- NaBaGe2 (Pnma, #62): r2SCAN+rVV10 volumetric mass density 4.56 g/cm3, decomposition energy (negative if stable) 10 meV/atom, cohesive energy 3.40 eV/atom, D(E_F) 0.55 per eV per atom
- Cu3ZrF13 (Cm, #8): r²SCAN volumetric mass density 3.78 g/cm3, decomposition energy (negative if stable) 63 meV/atom, cohesive energy 3.99 eV/atom
- MnRuAs (P-62m, #189): GGA-PBE maximum magnetic moment on an individual atom 3.58 μB, μ_0M 1.04 T, absolute DOS spin polarization at E_F 44 %, E(lowest non-FM order) − E(FM) 9 meV per magnetic atom; vs experiment: saturation moment per atom 1.3 μB (Fe2P type)
- Rb2ZrAs2 (Ibam, #72), gap: HSE06, wavelength: 589, thickness: 500: r2SCAN+rVV10 with independent particles and HSE06's gap, where absorption reaches 1 per μm photon energy at which the absorption coefficient reaches 1 μm⁻¹ 1.34 eV
- niobium carbide (NbC) (P-6m2, #187): PBE+rVV10L ρλ perpendicular to the c-axis 6.596 10⁻¹⁶ Ω m², ρλ figure of merit for c-axis transport 8.321 10⁻¹⁶ Ω m²
- Li2NiP (P4/nmm, #129): the learned potential PET-OMATPES, at its own relaxed structure and not DFT's MLIP-relaxed volume 11.15 Å³ per atom, E_f (MLIP energies, MLIP-relaxed geometries) -0.556 eV/atom, formation energy with respect to competing phases, with relaxations and energies from the same ML interatomic potential 145 meV/atom
- hexagonal sodium antimonide (P63/mmc, #194), +2% biaxial strain in the (0001) plane: LDA atomic volume 28 Å³ per atom; vs experiment: unstrained Na3Sb (P63/mmc): volume 29.48 Å³/atom (diffraction)
- TlTaS2 (P63/mmc, #194): r2SCAN, for the best-conducting or the mean polarisation lowest plasmon energy (best-conducting or mean polarization) 1.58 eV
- Ta4As3Te (P-6m2, #187): r²SCAN volumetric mass density 12.19 g/cm3, decomposition energy (negative if stable) 149 meV/atom, cohesive energy 5.77 eV/atom, D(E_F) 0.44 per eV per atom
- PdIn3 (P4/mmm, #123): r²SCAN atomic volume 22 Å³ per atom
- YXeBr3 (I4132): r2SCAN+rVV10 volumetric mass density 3.97 g/cm3, cohesive energy 3.49 eV/atom
- YCrFeSi2 (P4/nmm): r²SCAN net spin moment 0.0 Bohr magnetons per atom
- LiVSb2O7 (P-1, #2): r2SCAN+U volumetric mass density 5.49 g/cm3
- InTiAsO6 (P312, #149), compare: mixture: RPBE V_RPBE 11.56 Å³ per atom, ΔE_f (RPBE) -1.701 eV/atom
- B4N3P (R-3m, #166), sheet, 5 layers: PBE+D3(BJ) energy of cleavage 0.3 J m-2
- half-Heusler HfIrSb: HSE calculated energy band gap 1.7 eV
- cubic magnesium stannide, (111) face: r²SCAN specific surface energy 0.5 J m-2
- La2PdAs2 (P63/mmc, #194): r²SCAN bulk modulus K 86 GPa
- SrAgCd (Imm2, #44): phonons alone in PBEsol, at 300 K electronic mean free path ℓ at T = 300 K 8.2 nm
- neptunium trisulfide (NpS3) (P21/m, #11): r²SCAN ΔH_f -1.5 eV/atom
- NbSTe (R3m), sheet, 3 layers: PBE+D3(BJ) density of states N(E) averaged over approximately E_F ± 0.2 eV 0.852 states/eV per atom
- zinc-blende ZnSe (F-43m): GGA-PBEsol bulk modulus K 66 GPa; vs experiment: bulk modulus 64.9 GPa (polycrystal, ultrasonic pulse-echo overlap)
- InAlP2 (P3m1): GGA-PBEsol harmonic mean of the directional hole effective masses 0.296 m_0
- RbNi(CN)2Cl (I4/mmm, #139): r²SCAN volumetric mass density 2.82 g/cm3, decomposition energy (negative if stable) 177 meV/atom, cohesive energy 4.96 eV/atom